Simulation summary

We ran HSE06 + spin-orbit coupling on electrons in SnS2 [R-3m] and found that its Seebeck coefficient α for a doping density of 1e+18/cm³ at 600 K is -632 uV/K, its Seebeck coefficient α for a doping density of 1e+19/cm³ at 600 K is -434 uV/K, its Seebeck coefficient α for a doping density of 1e+20/cm³ at 600 K is -241 uV/K and its Seebeck coefficient α for a doping density of 1e+21/cm³ at 600 K is -86 uV/K. When BiLuO₃ [R-3] is calculated with r2SCAN, the highest polar LO phonon frequency is 608 cm⁻¹. We ran r2SCAN on BaH₂SeSr [Cmcm] and found that its average Bader charge of Ba is 1.47 e, its average Bader charge of Sr is 1.48 e, its average Bader charge of H is -0.74 e and its average Bader charge of Se is -1.47 e. When the (11-2) surface of KInSb4 [C2] is calculated with r²SCAN+rVV10 (remark: may be polar), the surface formation energy is 0.39 J m⁻². We ran PBEsol on CuNbO3 [C2/m] (-3% biaxial strain in the (100) plane) and found that its volume is 13.1 Å³/atom. As measured, unstrained CuNbO3 (C2/m) has a volume of 13.54 Å³/atom (diffraction). We ran r2SCAN on Ba2FeInO5 [Imma] and found that its mean-field ordering temperature is 892 K, its Weiss temperature is -893 K, its energy width of the spin-wave spectrum is 98 meV, its maximum spin-wave velocity is 44 km s⁻¹ and its smallest spin wave velocity is 3.7 km s⁻¹. When wurtzite ZnO [P63mc] is calculated with r2SCAN, the volume is 11.8 Å³/atom. Experimentally, ZnO (P63mc) has a volume of 11.90 Å³/atom (298 K, diffraction). When BaInSr₂ [Immm] is calculated with r2SCAN, the on-site magnetic moment m_Ba is 0.07 μ_B and the on-site magnetic moment m_Sr is 0.06 μ_B.